Computed values

Ag5PTe2S4 (Amm2)
functional: HSE06+SOC
intrinsic Seebeck coefficient along the c axis at 300 K: -56 uV/K
intrinsic Seebeck coefficient along the c axis at 600 K: -39 uV/K
intrinsic Seebeck coefficient along the c axis at 900 K: -35 uV/K

CaGa2Se4 (I422), Ga on Se's site
functional: r2SCAN+rVV10 with HSE06 band edges
remark: further charges may be stable
(0/−1) CTL above the VBM: 1.75 eV
(0/−1) CTL below the CBM: 0.88 eV

In$_{2}$Ca$_{3}$Si$_{3}$O$_{12}$ (Ia$\bar{3}$d), Si-site P (P$_\text{Si}$), in the growth that favours it most
functional: r2SCAN with HSE06 band edges
remark: further charges may be stable
E$_{f}$(q = +1, E$_{F}$ = E$_{VBM}$): -3.08 eV
E$_{f}$(q = -1, E$_{F}$ = E$_{VBM}$): 7.87 eV

ZnMg$_{4}$S$_{4}$Te (I$\bar{4}$)
functional: LC-ωPBE
mean atomic volume: 23.2 A^3/atom

AlRuLa$_{3}$ (P$\bar{1}$)
functional: r2SCAN meta-GGA
D(E$_{F}$): 0.60 per eV per atom

Fe$_{5}$Y$_{3}$O$_{12}$ garnet
functional: HSE06+D3
mean atomic volume: 11.6 A^3/atom
experimental value: volume 11.85 Å³/atom (diffraction)

Sn-for-Si substitution at the C49-TiSi$_{2}$(010)//Si(001) interface, 1.69×10¹⁴ per cm²
functional: r2SCAN meta-GGA
remark: the contact is strongly strained; an idealized interface; this method failed its lab check
ΔE$_{seg}$ (bulk Si → interface): -0.35 eV
difference in dopant formation energy, interface minus bulk C49-TiSi$_{2}$: -1.55 eV
E$_{seg}$(from bulk Si) − E$_{seg}$(from bulk C49-TiSi$_{2}$): 1.20 eV

Hg$_{2}$GeSiAs$_{4}$ (I$\bar{4}$), As vacancy (V$_\text{As}$)
functional: r2SCAN+rVV10 with HSE06 band edges
remark: further charges may be stable
(0/−1) CTL above the VBM: 0.07 eV
(0/−1) CTL below the CBM: 0.02 eV